DFT results

Mo₂OF₈ in C2/m, No. 12
functional: r2SCAN+rVV10
remark: doubtful: two programs disagree under rVV10
lattice constant a: 5.852 Å
β of the conventional cell: 91.17 °

zinc-blende CdSe in F-43m
functional: revTPSS
lattice constant a: 6.143 Å
expt.: a = 6.05 Å (cubic, 300 K)

Sc2CH2 in P-3m1, +0.5% biaxial strain in the (0001) plane
functional: r²SCAN
lattice constant a: 3.381 Å
lattice constant c: 5.484 Å
density: 3.180 g/cm³
mean distance to the nearest neighbour: 2.157 Å
shortest distance from Sc to its first shell of neighbours: 2.119 Å
longest distance from Sc to its first shell of neighbours: 2.309 Å

InGaNSb in P3m1, No. 156
functional: r²SCAN
lattice constant a: 3.431 Å
lattice constant c: 16.30 Å
density: 6.402 g/cm³
mean distance to the nearest neighbour: 2.360 Å
shortest distance from Ga to its first shell of neighbours: 1.891 Å
longest distance from Ga to its first shell of neighbours: 2.077 Å

HgZn₂SeTe₂ in P2, No. 3
functional: r²SCAN
lattice constant a: 4.172 Å
lattice constant c: 4.336 Å
density: 7.094 g/cm³
mean distance to the nearest neighbour: 2.629 Å
mean distance from Hg to its 4 nearest neighbours: 2.797 Å

Mo₂NiAl₅ in P4/mmm, No. 123
functional: GGA-PBEsol
lattice constant a: 3.739 Å
lattice constant c: 8.151 Å

Sc₄IrZn₃ in P4/mmm, No. 123
functional: r²SCAN
lattice constant a: 4.648 Å
lattice constant c: 6.616 Å
density: 6.601 g/cm³
mean distance to the nearest neighbour: 2.839 Å

BeSe₁₇ in P1, No. 1
functional: rev-vdW-DF2
remark: doubtful
lattice constant a: 6.921 Å

AlVTe₂O₈ in P2₁/c, No. 14
functional: GGA-PBE
lattice constant a: 8.325 Å
lattice constant b: 4.893 Å
lattice constant c: 17.839 Å
cell angle β: 112.39 degrees
expt.: a = 7.935 Å (298 K, X-ray diffraction, on the paper's own axes)

C12A7 in I-4, No. 82
functional: r²SCAN
lattice constant a: 11.997 Å
lattice constant c: 11.897 Å

Mg2CdZn2S5 in I-4m2
functional: GGA-PBEsol
lattice constant a: 3.928 Å
lattice constant c: 28.00 Å
density: 3.476 g/cm³
mean distance to the nearest neighbour: 2.395 Å

In₃GaTe₄, two-dimensional crystal, +1.5% uniaxial strain along a shortest lattice vector
functional: r²SCAN
lattice constant a: 4.334 Å
lattice constant b: 7.376 Å
mean distance to the nearest neighbour: 2.739 Å
height between the outermost atoms: 5.508 Å
shortest distance from Ga to its first shell of neighbours: 2.637 Å
longest distance from Ga to its first shell of neighbours: 2.735 Å